Simulation summary

formula  space group  case  measured  method  remark  result
MnCo<sub>2</sub>Ga<sub>4</sub> intermetallic  P4/mmm  -  -  r²SCAN, for the best-conducting or the mean polarisation  above a zero of ε1 at 0.32 eV that is too damped to count  ħω_p of the lowest plasmon (most conductive polarisation or polarisation average) 15.90 eV
vanadium indium aluminum nitride (V<sub>4</sub>InAlN<sub>2</sub>)  P-6m2  -  -  r²SCAN  -  volume per atom 12.5 Å3/atom
Ni3Zn2B  C2/m  -  -  r²SCAN  -  plasma frequency 4.92 eV; √⟨v_F²⟩ 4.70 ×10⁵ m/s; electrical resistivity times electron MFP 10.9 ×10⁻¹⁶ Ω m²; ω<sub>p</sub>,min 4.18 eV; maximum plasma frequency 5.54 eV; resistivity × MFP along the best axis 9.25 ×10⁻¹⁶ Ω m²
HfGeN<sub>2</sub>O  Cc  -0.5% biaxial strain in the (001) plane  -  GGA-PBEsol  -  strain energy E<sub>s</sub> 0.502 meV/atom; half-trace of the in-plane stress tensor (compression negative) -0.820 GPa
TlMn<sub>3</sub>(BO<sub>3</sub>)<sub>4</sub>  C2  -  -  r²SCAN+U  -  average electron effective mass 0.88 m_0
CsCl-type HoRh  -  -  a = 3.388 Å (diffraction)  r²SCAN+rVV10  -  lattice parameter a 3.364 Å
AgXeF<sub>9</sub>  I4/m  -  -  r²SCAN+rVV10  -  electron DOS mass m<sub>de</sub> 20 m_0; effective conduction band density of states (300 K) 2.3e+21 cm⁻³; energy separation between the two lowest conduction bands 0.00 eV; hole eff. mass 4.7 m_0; density of states effective mass of holes 5.4 m_0; effective density of states in the valence band at 300 K 3.1e+20 cm⁻³
BiMg<sub>2</sub>O<sub>2</sub>(AsO<sub>4</sub>)  Cmcm  -  -  r²SCAN  -  electric field gradient V<sub>zz</sub> at Bi -39.1 ×10²¹ V/m²; EFG asymmetry parameter η at the Bi site 0.24; magnitude of C<sub>Q</sub>(Bi) 399 MHz; maximum bismuth nuclear quadrupole resonance (NQR) frequency 66.1 MHz; electric field gradient V<sub>zz</sub> at Mg 1.33 ×10²¹ V/m²; EFG asymmetry parameter η at the Mg site 0.48